Calculated properties

We ran r²SCAN on MnZnGe [Amm2] and found that its theoretical Eg is 0.00 eV.
We ran HSE on the gallium aluminum chromium sulfide Ga2AlCrS6 [C2/c, #15] and found that its theoretical Eg is 2.29 eV.
We ran HSE on the lead tin cadmium sulfide Pb3Sn2CdS6 [C2/m, #12] and found that its theoretical Eg is 0.59 eV.
When intermetallic MgTi2Al2 [P4/mbm, #127] is calculated with r²SCAN, the theoretical Eg is 0.00 eV.
When LaZnPO [R-3m, #166] (uniaxial [11-20] strain of -4.5%) is calculated with HSE, the theoretical Eg is 1.70 eV. Measurements on unstrained LaZnPO (P4/nmm) find a band gap of 1.5 eV (approximate).
When CsHgSbTe3 [Pbca, #61] is calculated with r²SCAN, the theoretical Eg is 1.39 eV.
When alpha-Ti (uniaxial ε_[1-100] = -2.4%, ε⊥ = 0) is calculated with HSE, the theoretical Eg is 0.00 eV. Experimentally, unstrained Ti (P63/mmc) has a band gap of 0 eV (a metal, no gap).
We ran HSE on K3(AsF6)Cl2 [C2/m, #12] and found that its theoretical Eg is 5.01 eV.
We ran LAK on K2IClF2 [I4mm, #107] and found that its theoretical Eg is 1.92 eV.
We ran HSE on SrCrSi4O10 [P4/ncc] and found that its theoretical Eg is 4.33 eV.
We ran LDA on ScAl6BN8 [P3m1, #156] and found that its theoretical Eg is 2.78 eV.
We ran HSE on intermetallic TiRuAl2 [F-43m, #216] (+2.25% (111) biaxial strain, out-of-plane dimension fixed) and found that its theoretical Eg is 0.63 eV.
We ran TASK on the rubidium copper titanium telluride Rb2Cu2TiTe4 [P4_2/mcm, #132] and found that its theoretical Eg is 1.48 eV.
When the rubidium tantalum telluride Rb3TaTe4 [I-43m, #217] ((001)-plane biaxial strain: +3.6%) is calculated with HSE, the theoretical Eg is 2.10 eV.
We ran HSE on ScZn2SbSO5 [P1] and found that its theoretical Eg is 3.00 eV.
When Al4P2AsSb [R3m] is calculated with AK13, the theoretical Eg is 1.47 eV.
When MgCdSSe [P3m1, #156] is calculated with M05-2X, the theoretical Eg is 4.48 eV.
When SrCuSeF [P4/nmm, #129] is calculated with HSEsol, the theoretical Eg is 2.54 eV. As measured, SrCuSeF (P4/nmm) has an optical gap of 2.8 eV (at an unstated temperature, by optical transmission, on a film).
When anti-Ruddlesden-Popper Sr4Sb2O [I4/mmm] is calculated with HSE, the theoretical Eg is 1.56 eV.
When SrNbNO2 [Ima2] is calculated with revPBE0, the theoretical Eg is 3.61 eV. Experimentally, SrNbNO2 (alloy, I4/mcm) has a band gap of 1.9 eV (optical absorption edge).
When the tantalum nickel boride TaNi4B2 [Cmmm, #65] is calculated with r²SCAN, the theoretical Eg is 0.00 eV.
When NaAc2WO6 [R-3] is calculated with HSE, the theoretical Eg is 1.65 eV.
When CdHg3S3Se [R3m] is calculated with GGA-PBEsol, the theoretical Eg is 0.00 eV.
When ZnSbI [P21/m] is calculated with HSE06+D3(BJ), the theoretical Eg is 1.13 eV.
When intermetallic TaMoRh8 [Cmmm, #65] (+2% (001) biaxial strain, out-of-plane dimension fixed) is calculated with GGA-PBEsol, the theoretical Eg is 0.00 eV.
We ran HSE on Eu2SiO4 [P2_1/c, #14] and found that its theoretical Eg is 2.47 eV. In experiments on Eu2SiO4 (P21/c), the band gap is 2.5 eV (295 K, optical absorption edge).
We ran HSE on the nickel tin selenide NiSnSe4 [C2/m, #12] and found that its theoretical Eg is 0.00 eV.
We ran TPSSh on C2Cl4N3P [Cmcm, #63] and found that its theoretical Eg is 4.53 eV.
We ran HSE on the rubidium copper carbide RbCuC2 [P4_2/mmc, #131] and found that its theoretical Eg is 3.28 eV.
When Ca2Ga2O2Se3 [P-3m1, #164] is calculated with HSE, the theoretical Eg is 0.66 eV.
When Ru2CO [R3m, #160] is calculated with HSEsol, the theoretical Eg is 1.05 eV.
When Al8C5S2 [R-3m, #166] is calculated with HSE06+D3, the theoretical Eg is 2.15 eV.